Calculated properties

C9H7FO2S (P-1, No. 2) by r²SCAN+rVV10 → electron DOS mass m_de 7.1 m_e, N_c at room temperature 4.8e+20 cm^-3, energy separation between the two lowest conduction bands 0.03 eV, effective mass of holes 5.0 m_e, DOS effective mass m*_DOS (holes) 4.9 m_e, effective density of states at the valence band edge at room temperature 2.7e+20 cm^-3
In3Pt2Sc2Ge (Cm, No. 8) by r²SCAN → real part of the dielectric constant at a wavelength of 633 nm 1.6, imaginary dielectric function ε_2(633 nm) 23
Al4N2AsSb (Pmm2, No. 25), biaxial ε_∥ = -2%, (100) plane by PBEsol (remark: doubtful: the k-mesh, or the interpolation on it, may be too coarse) → average volume per atom 16.1 Å^3/atom
LiSi2B (P42/nmc, No. 137), holes by r²SCAN + spin-orbit coupling → (PF/τ)_max (300 K) 16 ×10¹⁰ W/(m K² s), (PF/τ)_max (600 K) 40 ×10¹⁰ W/(m K² s), (PF/τ)_max (900 K) 63 ×10¹⁰ W/(m K² s)
RhPd3Te8 (C2/m, No. 12) by r²SCAN+rVV10 → spectral reflectance R(λ) at 450 nm 67 %, spectral reflectance R(λ) at 550 nm 69 %, spectral reflectance R(λ) at 633 nm 69 %, spectral reflectance R(λ) at 650 nm 69 %
PdIrTa (Cmcm, No. 63) by r²SCAN → worst-axis ρ_0λ 40.0 ×10⁻¹⁶ Ω m²
Sc3In3HfSe8 (R-3m) by optB88-vdW (remark: doubtful: it includes the strain energy of another functional's geometry) → formation energy -1.28 eV per atom
U2LiK3Se6 (C2/m, No. 12) by r²SCAN+rVV10 → shortest U–Se bond length 2.84 Å, shortest Li–Se bond length 2.93 Å, shortest K–Se bond length 3.23 Å
Zn2Fe (Cmcm, No. 63) by r²SCAN+DMFT at 600 K with a fixed double counting, paramagnetic, with an assumed rate for phonons → ρ_DMFT(600 K) 128 μΩ-cm, DMFT Seebeck coefficient at 600 K -14.8 μV K⁻¹
AgCaAs (P-62m, No. 189) by r²SCAN → average volume per atom 21.4 Å^3/atom [experimental value: volume = 21.32 Å³/atom (diffraction)]
Ag4MgSr (F-43m, No. 216) by r²SCAN → mean Bader effective charge Q_B of Sr 1.33 e, mean Bader effective charge Q_B of Mg 1.18 e, mean Bader effective charge Q_B of Ag -0.63 e
Rb2YPuO6 (Fm-3m), at 600 K by r²SCAN → lattice thermal conductivity (k_L) 3.3 W/m·K, k_L (no isotope scattering) 3.3 W/m·K, κ_L at 100 nm grain size 2.8 W/m·K, lattice contribution to the thermal diffusivity 1.3 mm²/s, constant-volume volumetric heat capacity ρc_v 2.52 MJ/(m³ K), anharmonic phonon line width in % of frequency (heat-capacity-weighted average) 4.1
Hf6Ge2B (P-62m) by r²SCAN → Hf 5d PDOS at E_F (states/eV/Hf atom) 0.53, Ge 4s PDOS at E_F (states/eV/Ge atom) 0.005, Ge 4p PDOS at E_F (states/eV/Ge atom) 0.10, B 2p PDOS at E_F (states/eV/B atom) 0.069
Zr3LaF15 (R3m, No. 160) by r²SCAN shifted to the HSE06 gap → refractive index n (λ → ∞) 1.53, optical dielectric constant 2.35, optical constant n at 589 nm 1.54, long-wavelength birefringence 0.016, birefringence (λ = 589 nm) 0.017, V_d 75
VFeO3 (P21/c, No. 14) by r²SCAN+U → C46 -0.3 GPa
CoOsZrHf (F-43m, No. 216) by PBEsol+DMFT → maximum PM-phase persistent d-shell moment 0.784 Bohr magnetons, largest instantaneous d-shell moment m_inst 1.565 Bohr magnetons, quasiparticle mass enhancement 1/Z 2.261